triclinic Ag4S7Te in #1, +3.6% biaxial strain parallel to (001) by PET-OMat-S (machine-learned potential) => volume per atom 25.2 Å³ per atom
ZrO2 in P42/nmc, at 5 GPa by rigid-ion Morse (force field) (remark: doubtful) => volume per atom 10.8 Å³ per atom; vs lab value: ZrO2 (P42/nmc) at ambient pressure: volume 11.13 Å³/atom (diffraction)
Hg2Zn2STe2Se in Pm by r²SCAN+SOC => volume per atom 27.8 Å³ per atom
LaNi2Al3 in P6/mmm by r2SCAN => volume per atom 16.8 Å³ per atom; vs lab value: LaNi2Al3 (Cmcm): volume 17.06 Å³/atom (diffraction)
SrCeO2Br in Cmc21 by r²SCAN+U => volume per atom 22.5 Å³ per atom
trigonal Ga2LaMgNi2 in #164, +0.8% biaxial strain parallel to (0001) by PBEsol => volume per atom 17.7 Å³ per atom
rhombohedral CHf2 in #166 by r²SCAN+D4 => volume per atom 16.3 Å³ per atom
Y8Pt3PTe4 in R-3m by r²SCAN+rVV10 => volume per atom 26.6 Å³ per atom
tetragonal Ba4O5Sr in #87 by r2SCAN => volume per atom 20.5 Å³ per atom
hexagonal Nd5Sb3 in #193 by r²SCAN+rVV10 => volume per atom 30.3 Å³ per atom
rhombohedral CCr2Ru in #160 by r2SCAN => volume per atom 10.7 Å³ per atom
orthorhombic AlAs4BIn2 in #38, at a pressure of 4 GPa by B1WC => volume per atom 21.4 Å³ per atom
anatase-type tin dioxide in #141 by rigid-ion Morse (force field) => volume per atom 13.2 Å³ per atom; vs lab value: SnO2 (P42/mnm): volume 11.91 Å³/atom (diffraction)
Gd6NpO12 in R-3 by r²SCAN+U => volume per atom 14.6 Å³ per atom
orthorhombic Pd3S in #63 by HISS => volume per atom 15.6 Å³ per atom
orthorhombic AlIn5Sr6 in #65 by r2SCAN => volume per atom 32.9 Å³ per atom
rhombohedral Cd2SnTe3 in #160 by r2SCAN => volume per atom 34.9 Å³ per atom
Zr3AlN in Cmcm by r2SCAN => volume per atom 17.5 Å³ per atom
trigonal CGaGeN in #156 by r2SCAN => volume per atom 11.7 Å³ per atom
orthorhombic CrRh2Ru in #25 by r2SCAN => volume per atom 13.5 Å³ per atom
cubic C6FeFr2MnN6 in #225 by r2SCAN => volume per atom 18.1 Å³ per atom
tetragonal Rh4SiZn3 in #139 by r2SCAN => volume per atom 13.0 Å³ per atom
orthorhombic AcClO3Se in #62 by r2SCAN => volume per atom 22.7 Å³ per atom
monoclinic Al5AsGaP5 in #8, -2% biaxial strain parallel to (001) by GFN1-xTB (tight binding) => volume per atom 21.0 Å³ per atom